Calculated properties

Compound & Space group & Case & experiment & Theory & Result \\
\hline
Ca2NiFeO6 & R-3, no. 148 & - & - & r2SCAN+U, harmonic, at constant volume & harmonic heat capacity at 298 K by r2SCAN+U 204 J/(mol K) \\
NaZnPO4 & Cmcm & - & - & a learned potential, harmonic, at constant volume, on a structure that the potential relaxed and DFT didn't & harmonic heat capacity at 298 K by a learned potential 120.4 J/(mol K) \\
CsCd2 & P-1, no. 2 & temperature: 100 & - & PET-OMat, anharmonic (SCPH), on a structure that the potential relaxed and DFT didn't & lowest static frequency in the superlattice at 100 K by SCPH in a learned potential 1 cm⁻¹; static frequency of the softest mode that doubles the cell at 100 K by SCPH in a learned potential 1 cm⁻¹; static frequency of the lowest optical mode at Γ at 100 K by SCPH in a learned potential 4 cm⁻¹; anharmonicity σ, with zero-point motion, at 100 K by SCPH in a learned potential 0.98; vibrational free energy at 100 K by SCPH in a learned potential -5.5 meV per atom; vibrational entropy at 100 K by SCPH in a learned potential 102.9 J/(mol K) \\
β-mercury sulfide (HgS) & F-43m, no. 216 & - & linear thermal expansion coefficient 7.7 10⁻⁶/K (zincblende, 300 K), heat capacity 48.8 J/(mol K) (sphalerite, 300 K), standard entropy 19.9 cal/(mol K) (metacinnabar) & DFT-PBEsol & mean linear thermal expansion coefficient at 300 K 2.549 10⁻⁶/K; mean Grüneisen parameter at 300 K 0.302; heat capacity at constant pressure at 300 K 47.00 J/(mol K); entropy at 298.15 K 87.68 J/(mol K) \\
L10 NiCu & P4/mmm & - & Cu0.5Ni0.5 (alloy, Fm-3m): heat capacity 24 J/(mol K) (nominal 50/50 alloy) & PET-OMAD-S (machine-learned potential) & lowest optical phonon at the zone centre (negative if imaginary) 193.3 cm⁻¹; mean linear thermal expansion coefficient at 300 K 14.11 10⁻⁶/K; mean Grüneisen parameter at 300 K 2.254; heat capacity at constant pressure at 300 K 47.50 J/(mol K); entropy at 298.15 K 57.60 J/(mol K) \\
ordered GaP0.5As0.5 & P3m1, no. 156 & - & GaP0.5As0.5 (alloy, F-43m): linear thermal expansion coefficient 5.91 10⁻⁶/K (lattice constant measurements) & DFT-PBEsol & lowest optical phonon at the zone centre (negative if imaginary) 62.01 cm⁻¹; mean linear thermal expansion coefficient at 300 K 5.320 10⁻⁶/K; thermal expansion coefficient across the c axis at 300 K 5.202 10⁻⁶/K; thermal expansion coefficient along the c axis at 300 K 5.556 10⁻⁶/K; mean Grüneisen parameter at 300 K 0.694; heat capacity at constant pressure at 300 K 45.32 J/(mol K) \\
cadmium telluride (CdTe) & - & - & linear thermal expansion coefficient 4.9 10⁻⁶/K (300 K), Grüneisen parameter -0.85 (limit T to 0 K, from thermal data), heat capacity 49.2 J/(mol K) (cubic, 300 K), standard entropy 100.4 J/(mol K) (298 K) & DFT-PBEsol & mean linear thermal expansion coefficient at 300 K 5.446 10⁻⁶/K; mean Grüneisen parameter at 300 K 0.576; heat capacity at constant pressure at 300 K 48.84 J/(mol K); entropy at 298.15 K 94.88 J/(mol K) \\
Zr2Zn & I4/mmm, no. 139 & - & - & a learned potential, harmonic, on a structure that the potential relaxed and DFT didn't & ratio of the lowest phonon gap's upper edge to its lower (1 if there is no gap) by a learned potential 1; zero-point energy by a learned potential 25.9 meV per atom; vibrational entropy at 298 K by a learned potential 111.3 J/(mol K) \\
B2 ScPt & Pm-3m, no. 221 & - & - & r2SCAN, harmonic, at constant volume & harmonic heat capacity at 298 K by r2SCAN 47.8 J/(mol K) \\
Dy2AlSi2 & Immm, no. 71 & - & - & PBEsol, quasi-harmonic to first order, at constant pressure & heat capacity at constant pressure at 300 K by PBEsol 117.5 J/(mol K) \\
LiHf6Be22 & Fm-3m & - & - & a learned potential, harmonic, on a structure that the potential relaxed and DFT didn't & ratio of the lowest phonon gap's upper edge to its lower (1 if there is no gap) by a learned potential 1.16; zero-point energy by a learned potential 74.9 meV per atom; vibrational entropy at 298 K by a learned potential 470 J/(mol K) \\
BaGaSn & P-6m2 & - & - & r2SCAN, harmonic & ratio of the lowest phonon gap's upper edge to its lower (1 if there is no gap) by r2SCAN 1.18; zero-point energy by r2SCAN 19.2 meV per atom; vibrational entropy at 298 K by r2SCAN 135.6 J/(mol K) \\
lithium holmium fluoride (LiHoF4) & P4/nbm, no. 125 & - & - & r2SCAN+rVV10, harmonic & ratio of the lowest phonon gap's upper edge to its lower (1 if there is no gap) by r2SCAN 1; zero-point energy by r2SCAN 54.6 meV per atom; vibrational entropy at 298 K by r2SCAN 130.8 J/(mol K) \\
xenotime yttrium phosphate (YPO4) & - & - & standard entropy 93.84 J/(mol K) (298.15 K, experimental value quoted from Gavrichev et al. 2010) & r2SCAN, harmonic & ratio of the lowest phonon gap's upper edge to its lower (1 if there is no gap) by r2SCAN 1.13; zero-point energy by r2SCAN 90.2 meV per atom; vibrational entropy at 298 K by r2SCAN 93.0 J/(mol K) \\
AlB2-type hafnium diboride (HfB2) & P6/mmm, no. 191 & - & standard entropy 10.2 cal/(mol K) (298 K) & PET-OMAD-S (machine-learned potential) & entropy at 298.15 K 46.02 J/(mol K) \\
CsNbB2O6 & Cm, no. 8 & element: Cs & - & PBEsol, harmonic, at constant volume & harmonic heat capacity at 298 K by PBEsol 164 J/(mol K) \\
sodium lanthanum oxide (NaLaO2) & R-3m, no. 166 & - & - & a learned potential, harmonic, on a structure that the potential relaxed and DFT didn't & ratio of the lowest phonon gap's upper edge to its lower (1 if there is no gap) by a learned potential 1; zero-point energy by a learned potential 43.8 meV per atom; vibrational entropy at 298 K by a learned potential 109.6 J/(mol K) \\
B1 zirconium nitride (ZrN) & - & 10 GPa & ZrN (B1, Fm-3m) at ambient pressure: heat capacity 40.4 J/(mol K) (298 K); ZrN (Fm-3m) at ambient pressure: linear thermal expansion coefficient 7.2 10⁻⁶/K (mean), standard entropy 9.23 cal/(mol K) (298 K) & PET-OMAD-S (machine-learned potential) & mean linear thermal expansion coefficient at 300 K 5.020 10⁻⁶/K; mean Grüneisen parameter at 300 K 1.522; heat capacity at constant pressure at 300 K 38.50 J/(mol K); entropy at 298.15 K 36.24 J/(mol K) \\
wurtzite indium phosphide (InP) & P63mc, no. 186 & - & InP (F-43m): standard entropy 59.8 J/(mol K) (298.15 K, evaluated compilation); InP (zincblende, F-43m): heat capacity 44.6 J/(mol K) (300 K) & PET-MAD, harmonic (on a structure that the potential relaxed and DFT didn't) & ratio of the lowest phonon gap's upper edge to its lower (1 if there is no gap) by a learned potential 1.71; zero-point energy by a learned potential 37.6 meV per atom; vibrational entropy at 298 K by a learned potential 64.2 J/(mol K); harmonic heat capacity at 298 K by a learned potential 45.2 J/(mol K) \\
Ti2CS & P63/mmc & double counting: fixed, kelvin: 600 & Ti2CS (MAX phase, P63/mmc): band gap 0 eV (a metal, no gap), Sommerfeld coefficient 3.8 mJ/(mol K²) (low-temperature heat capacity) & PBEsol+DMFT at 600 K with a fixed double counting, paramagnetic & paramagnet's gap by DMFT 0.0 eV; mass enhancement by DMFT 1.2; electronic heat capacity coefficient γ by DMFT, per formula unit 2.6 mJ/(mol K²); paramagnet's largest lasting local moment along one axis by DMFT 0.1 μB; largest instantaneous local moment along one axis by DMFT 1.55 μB \\
LuTi3H8 & Pm-3m, no. 221 & - & - & DFT-PBEsol & mean linear thermal expansion coefficient at 300 K 5.441 10⁻⁶/K; mean Grüneisen parameter at 300 K 1.038; heat capacity at constant pressure at 300 K 117.38 J/(mol K); entropy at 298.15 K 126.2 J/(mol K) \\
inverse perovskite La3InN & - & - & - & DFT-PBEsol & lowest optical phonon at the zone centre (negative if imaginary) 79.43 cm⁻¹; mean linear thermal expansion coefficient at 300 K 8.378 10⁻⁶/K; mean Grüneisen parameter at 300 K 1.172; heat capacity at constant pressure at 300 K 121.85 J/(mol K); entropy at 298.15 K 207.35 J/(mol K) \\
gallium phosphide (GaP) & - & - & linear thermal expansion coefficient 5.3 10⁻⁶/K (zincblende, 300 K), Grüneisen parameter 0.76 (high-temperature value, thermal expansion), heat capacity 43.8 J/(mol K) (cubic), standard entropy 12.9 cal/(mol K) (sphalerite, 298 K, from cell with black phosphorus, emf) & PET-OMAD-S (machine-learned potential) & mean linear thermal expansion coefficient at 300 K 4.869 10⁻⁶/K; mean Grüneisen parameter at 300 K 0.633; heat capacity at constant pressure at 300 K 44.02 J/(mol K); entropy at 298.15 K 54.12 J/(mol K) \\
Fr2PdBr4 & I4/mmm, no. 139 & - & - & r2SCAN+rVV10, harmonic, at constant volume & harmonic heat capacity at 298 K by r2SCAN 170.8 J/(mol K) \\
cubic perovskite cesium calcium fluoride (CsCaF3) & Pm-3m, no. 221 & - & - & r2SCAN, harmonic, at constant volume & harmonic heat capacity at 298 K by r2SCAN 114.0 J/(mol K) \\
Sr4Ti5P2O9 & P4/mmm, no. 123 & - & - & a learned potential, harmonic, at constant volume, on a structure that the potential relaxed and DFT didn't & harmonic heat capacity at 298 K by a learned potential 410 J/(mol K) \\
Mn2S3O12 & P212121, no. 19 & - & - & a learned potential, quasi-harmonic to first order, at constant pressure, on a structure that the potential relaxed and DFT didn't & heat capacity at constant pressure at 300 K by a learned potential 269 J/(mol K) \\
carbon dioxide (CO2) & I-42d, no. 122 & - & - & PET-OMAD-S (machine-learned potential) & lowest optical phonon at the zone centre (negative if imaginary) 344.8 cm⁻¹; mean linear thermal expansion coefficient at 300 K 5.991 10⁻⁶/K; thermal expansion coefficient across the c axis at 300 K 9.841 10⁻⁶/K; thermal expansion coefficient along the c axis at 300 K -1.711 10⁻⁶/K; mean Grüneisen parameter at 300 K 1.032; heat capacity at constant pressure at 300 K 33.84 J/(mol K) \\
Ba2Mg4Bi3As & Cm, no. 8 & - & - & PET-OMAD-S (machine-learned potential) & mean linear thermal expansion coefficient at 300 K 15.67 10⁻⁶/K; mean Grüneisen parameter at 300 K 1.321; heat capacity at constant pressure at 300 K 244.4 J/(mol K); entropy at 298.15 K 420.5 J/(mol K) \\
rock-salt barium oxide (BaO) & - & - & linear thermal expansion coefficient 17.8 10⁻⁶/K (cubic), Grüneisen parameter 1.56, heat capacity 47.78 J/(mol K), standard entropy 72.05 J/(mol K) (298.15 K) & DFT (LDA) & mean linear thermal expansion coefficient at 300 K 12.64 10⁻⁶/K; mean Grüneisen parameter at 300 K 1.712; heat capacity at constant pressure at 300 K 47.68 J/(mol K); entropy at 298.15 K 70.24 J/(mol K) \\
NdAlGe & I41md, no. 109 & - & - & PBEsol, harmonic & vibrational entropy at 298 K by PBEsol 99.3 J/(mol K); lowest phonon among the waves that double the cell (negative if imaginary) by PBEsol 62 cm⁻¹; highest phonon at Γ without the LO shift by PBEsol 381 cm⁻¹; mean phonon frequency by PBEsol 182 cm⁻¹; zero-point energy by PBEsol 33.8 meV per atom; ratio of the lowest phonon gap's upper edge to its lower (1 if there is no gap) by PBEsol 1.65 \\
rock-salt NbC & Fm-3m & - & Sommerfeld coefficient 2.84 mJ/(mol K²) (nearly stoichiometric, composition closest to 1:1) & PBEsol with the coupling to phonons & Sommerfeld coefficient γ 3.02 mJ/(mol K²) \\